DFT results

Task: estimate the PBEsol+DMFT at 600 K with a fixed double counting, paramagnetic result for Sr3Fe2B4C4AsP (Pcca).
Answer: band gap of the paramagnetic state from DMFT 0.0 eV, DMFT mass enhancement 1/Z 2.43, linear specific-heat coefficient γ (DMFT, per f.u.) 22.3 mJ/(mol K²), maximum DMFT instantaneous local moment √⟨m_z²⟩ 2.18 Bohr magnetons and largest long-lived local moment along one axis in paramagnetic DMFT 1.31 Bohr magnetons

Q: What does r2SCAN+DMFT at 600 K with a fixed double counting, paramagnetic give for Ni7As (Fm-3m) (double counting: fixed, bands: r2scan, kelvin: 600)?
A: The band gap of the paramagnetic state from DMFT is 0.0 eV.

Q: What does r2SCAN+DMFT at 600 K with a fixed double counting, paramagnetic give for Hf$_{2}$NiAl$_{3}$ (R$\bar{3}$m, No. 166)?
A: The band gap of the paramagnetic state from DMFT is 0.0 eV, the DMFT mass enhancement 1/Z is 1.05, the linear specific-heat coefficient γ (DMFT, per f.u.) is 9.3 mJ/(mol K²), the maximum DMFT instantaneous local moment √⟨m_z²⟩ is 1.00 Bohr magnetons and the largest long-lived local moment along one axis in paramagnetic DMFT is 0.07 Bohr magnetons.

Task: estimate the PBEsol+DMFT at 600 K with a fixed double counting, paramagnetic result for MnP-type PdSi.
Answer: band gap of the paramagnetic state from DMFT 0.0 eV, DMFT mass enhancement 1/Z 1.02, linear specific-heat coefficient γ (DMFT, per f.u.) 1.1 mJ/(mol K²), maximum DMFT instantaneous local moment √⟨m_z²⟩ 0.77 Bohr magnetons and largest long-lived local moment along one axis in paramagnetic DMFT 0.02 Bohr magnetons
When PdSi (Pnma) is measured, the band gap is 0 eV (B31, a metal, no gap).

Q: What does PBEsol+DMFT at 600 K with a fixed double counting, paramagnetic give for AlB2-type MnB$_{2}$ (P6/mmm, No. 191) (double counting: fixed, bands: pbesol, kelvin: 600)?
A: The band gap of the paramagnetic state from DMFT is 0.0 eV, the long-time μ$_{loc}$ (DMFT) is 1.85 Bohr magnetons and the maximum DMFT instantaneous local moment √⟨m_z²⟩ is 2.52 Bohr magnetons.
In the lab, MnB2 (P6/mmm) shows a band gap of 0 eV (a metal, no gap).

Task: estimate the r2SCAN+DMFT at 600 K with a fixed double counting, paramagnetic result for MnNb2O6 (Pbcn) (double counting: fixed, bands: r2scan, kelvin: 600).
Answer: band gap of the paramagnetic state from DMFT 2.86 eV, largest long-lived local moment along one axis in paramagnetic DMFT 4.76 Bohr magnetons and maximum DMFT instantaneous local moment √⟨m_z²⟩ 4.79 Bohr magnetons

Task: estimate the r2SCAN+DMFT at 600 K with J = 0.66 eV and a fixed double counting, paramagnetic result for Mn$_{3}$AlC (Pm$\bar{3}$m, No. 221) (j: 0.66, double counting: fixed, bands: r2scan, kelvin: 600).
Answer: band gap of the paramagnetic state from DMFT 0.0 eV and maximum DMFT instantaneous local moment √⟨m_z²⟩ 2.27 Bohr magnetons

Q: What does r2SCAN+DMFT at 600 K with a fixed double counting, paramagnetic give for Fe$_{3}$Zn (Fm$\bar{3}$m, No. 225) (double counting: fixed, bands: r2scan, kelvin: 600)?
A: The band gap of the paramagnetic state from DMFT is 0.0 eV, the largest long-lived local moment along one axis in paramagnetic DMFT is 2.09 Bohr magnetons and the maximum DMFT instantaneous local moment √⟨m_z²⟩ is 2.47 Bohr magnetons.

Task: estimate the r2SCAN+DMFT at 600 K with a fixed double counting, paramagnetic result for triclinic RhBi$_{2}$.
Answer: band gap of the paramagnetic state from DMFT 0.0 eV, DMFT mass enhancement 1/Z 1.05, linear specific-heat coefficient γ (DMFT, per f.u.) 1.1 mJ/(mol K²), maximum DMFT instantaneous local moment √⟨m_z²⟩ 1.16 Bohr magnetons and largest long-lived local moment along one axis in paramagnetic DMFT 0.02 Bohr magnetons
Experiment gives RhBi2 (phase not stated) a band gap of 0 eV (a metal, no gap).

Task: estimate the PBEsol+DMFT at 600 K with a fixed double counting, paramagnetic result for Nb$_{4}$CoSi (P4/mcc, No. 124).
Answer: band gap of the paramagnetic state from DMFT 0.0 eV, DMFT mass enhancement 1/Z 1.13, linear specific-heat coefficient γ (DMFT, per f.u.) 15.0 mJ/(mol K²), maximum DMFT instantaneous local moment √⟨m_z²⟩ 1.74 Bohr magnetons and largest long-lived local moment along one axis in paramagnetic DMFT 0.10 Bohr magnetons
In experiments on it, the band gap is 0 eV (a metal, no gap).

Task: estimate the r2SCAN+DMFT at 600 K with U = 8 eV and a fixed double counting, paramagnetic result for VSi$_{3}$C$_{4}$ (P$\bar{4}$3m, No. 215) (u: 8.0, double counting: fixed, bands: r2scan, kelvin: 600).
Answer: band gap of the paramagnetic state from DMFT 0.0 eV, largest long-lived local moment along one axis in paramagnetic DMFT 0.85 Bohr magnetons and maximum DMFT instantaneous local moment √⟨m_z²⟩ 1.83 Bohr magnetons